{"formula": "Fe3NiP2", "sg": "Pmc21", "xc": "r2SCAN", "incompressibility [GPa]": 178}
{"formula": "Hf15N16", "sg": "Im-3m", "xc": "r2SCAN+rVV10", "incompressibility [GPa]": 272}
{"formula": "Ba2Ga7Mg", "sg": "P-4m2, no. 115", "xc": "r2SCAN", "incompressibility [GPa]": 50}
{"formula": "Ca2Cu3AgP4", "sg": "P-4m2", "xc": "r2SCAN", "incompressibility [GPa]": 96}
{"formula": "Ba2SnZn3", "sg": "Pmm2, no. 25", "xc": "PBEsol", "incompressibility [GPa]": 36}
{"formula": "Cu3Bi", "sg": "Pm-3m", "xc": "r2SCAN", "incompressibility [GPa]": 103}
{"formula": "Mo6Nb", "sg": "R-3m, no. 166", "xc": "r2SCAN", "incompressibility [GPa]": 258}
{"formula": "GeSiSr2Zn2", "sg": "P-6m2, no. 187", "xc": "r2SCAN", "incompressibility [GPa]": 53}
{"formula": "calcium-ferrite-type CaCr2O4", "xc": "r2SCAN+U", "incompressibility [GPa]": 194, "experiment": "bulk modulus 183 GPa (295 K, synchrotron X-ray diffraction to 16.2 GPa)"}
{"formula": "Cl6NiRu", "sg": "P-31c, no. 163", "xc": "r2SCAN+U+rVV10", "incompressibility [GPa]": 23}
{"formula": "Zn2Si", "sg": "Fm-3m", "xc": "PBEsol", "incompressibility [GPa]": 83}
{"formula": "Nb2NiRu6Ta3", "sg": "P4mm, no. 99", "xc": "r2SCAN", "incompressibility [GPa]": 248}
{"formula": "CaHfSb2", "sg": "R-3m, no. 166", "xc": "PET-OMat-S (machine-learned potential)", "incompressibility [GPa]": 57}
{"formula": "N2OZr2", "sg": "I4/mmm, no. 139", "xc": "HSE06", "incompressibility [GPa]": 161}
{"formula": "TiNiAuAl", "sg": "F-43m", "xc": "r2SCAN", "incompressibility [GPa]": 165}
{"formula": "AlGa2Pd4Y", "sg": "R-3m, no. 166", "xc": "r2SCAN", "incompressibility [GPa]": 121}
{"formula": "Cl12Cs4FeSb", "sg": "P4/mmm, no. 123", "xc": "r2SCAN+U+rVV10", "incompressibility [GPa]": 15}
{"formula": "Ca2FeO3Br", "sg": "P4/nmm", "xc": "r2SCAN", "incompressibility [GPa]": 42}
{"formula": "InSr", "sg": "I4/mmm, no. 139", "xc": "r2SCAN", "incompressibility [GPa]": 31}
{"formula": "HfZn3Zr12", "sg": "P4/mmm, no. 123", "xc": "r2SCAN", "incompressibility [GPa]": 95}
{"formula": "B6Ba2CaO12", "sg": "R-3c, no. 167", "xc": "r2SCAN", "incompressibility [GPa]": 56}
{"formula": "Ga7La2Mg", "sg": "P-4m2, no. 115", "xc": "r2SCAN", "incompressibility [GPa]": 70}
{"formula": "Br8Sn3Sr", "sg": "R-3m, no. 166", "xc": "r2SCAN+rVV10", "incompressibility [GPa]": 17}
{"formula": "ScNb2B6", "sg": "P6/mmm", "xc": "r2SCAN", "incompressibility [GPa]": 265}